Computed values

Task: estimate the DFT (PBEsol) result for A15 Nb3Ge (Pm-3n) (remark: doubtful).
Answer: crystal density 8.772 g/cm^3
In the lab, it shows a density of 8.47 g/cm³ (β-W type, X-ray density).

Task: estimate the r2SCAN meta-GGA result for ScVGe (I4/mmm) (spin-paired calculation).
Answer: formation energy from the elements -0.64 eV per atom

Task: estimate the r2SCAN meta-GGA result for KCrP2O5S2 (C2).
Answer: 3p orbital population per K atom (occupied states) 6.0, normalized first moment of the occupied K 3p projected density of states about the VBM -12.18 eV, 3d orbital population per Cr atom (occupied states) 4.2, normalized first moment of the occupied Cr 3d projected density of states about the VBM -1.73 eV, 3p orbital population per P atom (occupied states) 1.2 and normalized first moment of the occupied P 3p projected density of states about the VBM -6.03 eV

Q: What does r2SCAN meta-GGA give for BaCd(CO3)2(10-14) surface (R-3)?
A: The surface energy σ is 0.40 J m-2.

Task: estimate the HSE06 hybrid DFT result for As_Si in 27R-SiC (Wyck. 3a, frac. coords. 0 0 0.3).
Answer: (0/+1) charge transition level above the VBM 2.86 eV and (0/+1) charge transition level below the CBM 0.06 eV
In the lab, SiC (4H, P63mc) shows a defect level below the conduction band of 127 meV (for As, donor, cubic site) and a defect level below the conduction band of 67 meV (for As, donor, hexagonal site, Hall effect).

Task: estimate the band alignment in G0W0 (on r²SCAN's bands) result for InGeAsO6(10-12) surface (P-31c).
Answer: surface G0W0 ionization potential 9.84 eV and G0W0 electron affinity of the most stable surface 5.21 eV

Task: estimate the r2SCAN meta-GGA result for Sc3Rh2IrSn3 (P-62m).
Answer: N(EF) with SOC 0.60 per eV per atom

Task: estimate the r2SCAN meta-GGA result for LaScMg6 (P4/mmm).
Answer: partial DOS of La 5d states at EF per eV and La atom 2.18, partial DOS of La 4f states at EF per eV and La atom 0.11 and partial DOS of Sc 3d states at EF per eV and Sc atom 2.33

Task: estimate the r2SCAN meta-GGA result for Ba3NbF10 (Cmcm) (300 K).
Answer: frequency ω at which the normalized cumulative κL of 100 nm grains reaches 50% 51 cm^-1 and frequency ω at which the normalized cumulative κL of 100 nm grains reaches 90% 351 cm^-1

Q: What does an estimate of Ce³⁺'s light (PBEsol ΔSCF and a learned potential's force constants, scaled to measurement) give for BaSeO3 (P21/m)?
A: The estimated photon energy of 5d → 4f emission from trivalent cerium is 3.52 eV.

Q: What does r2SCAN meta-GGA give for Y2Zn16In (R3m)?
A: The mean atomic volume is 15.9 Å^3/atom.

Q: What does LAK give for Pb4BiSbBr2 (P-1) (remark: doubtful: it includes the strain energy of another functional's geometry)?
A: The energy relative to the P2/m ordering is 71.96 meV atom⁻¹.

Task: estimate the r²SCAN+rVV10 result for a-(Ta2O5)0.442(HfO2)0.45(Al2O3)0.109 (remark: a learned potential made the glass; this method failed its lab check; its conductivities tend to be low).
Answer: κAF(600 K) 0.847 W m-1 K-1

Q: What does r2SCAN meta-GGA give for RbEu2F7 (Cmmm)?
A: The magnetic moment per atom is 0.00 μB per atom.

Task: estimate the r²SCAN+rVV10 result for Y6SnAs2Te3 (C2/m).
Answer: band center ε_4s − EF of occupied As states -11.36 eV, 4p orbital population per As atom (occupied states) 4.0, band center ε_4p − EF of occupied As states -3.29 eV, 5s orbital population per Te atom (occupied states) 1.6, band center ε_5s − EF of occupied Te states -12.47 eV and 5p orbital population per Te atom (occupied states) 4.6

Task: estimate the r²SCAN+U result for NaVO(AsO4) (P21/c).
Answer: rigidity modulus 50 GPa and Young's modulus of elasticity 126 GPa

Q: What does r2SCAN meta-GGA give for CaPtAuAl5 (Imm2)?
A: The N(EF) with SOC is 0.24 per eV per atom.

Task: estimate the r2SCAN meta-GGA result for LaMg4Ni (Pmma).
Answer: calculated energy band gap 0.00 eV

Q: What does r2SCAN meta-GGA give for CaMnSn (P4/nmm) (600 K)?
A: The median MFP of heat-carrying phonons is 18 nm, the κ-weighted median phonon speed is 2.3 km s⁻¹ and the median phonon scattering time for heat-carrying modes is 7.4 ps.

Task: estimate the DFT (PBEsol) result for CaZrSeO6 (P312) (-0.8% biaxial strain in the (11-20) plane).
Answer: E_strain 1.018 meV atom⁻¹ and ⟨σ∥⟩ (tension positive) -1.299 GPa

Q: What does r²SCAN+rVV10 with HSE06 band edges give for Y on Cd's site in AgCdInSe3 (Cm) (in the growth that favours it most)?
A: The E_form (EF at midgap) is 1.11 eV.

Task: estimate the r²SCAN + SOC result for holes in SnB2O3F2 (P31m).
Answer: peak relaxation-time-normalized power factor at 300 K 13 ×10¹⁰ W/(m K² s), peak relaxation-time-normalized power factor at 600 K 36 ×10¹⁰ W/(m K² s) and peak relaxation-time-normalized power factor at 900 K 49 ×10¹⁰ W/(m K² s)

Q: What does r2SCAN meta-GGA give for ε-Ag2V4O11 (C2/m) (at 300 K)?
A: The lattice thermal conductivity is 1.8 W m-1 K-1, the lattice thermal conductivity κ_pure of isotopically pure material is 1.8 W m-1 K-1, the lattice contribution to the thermal conductivity with 100 nm grains is 1.7 W m-1 K-1, the lattice thermal diffusivity is 0.71 mm²/s, the constant-volume heat capacity is 2.61 MJ/(m³ K) and the heat-capacity-weighted anharmonic linewidth (% of frequency) is 6.3.

Q: What does LDA+U give for Cs2NaCrF6 (Fm-3m)?
A: The shear modulus (VRH average) is 28.89 GPa, the Young's modulus (Voigt–Reuss–Hill average) is 74.07 GPa, the c11 is 92.26 GPa, the c12 is 38.83 GPa, the c44 is 30.44 GPa and the maximum local spin moment is 2.800 μ_B.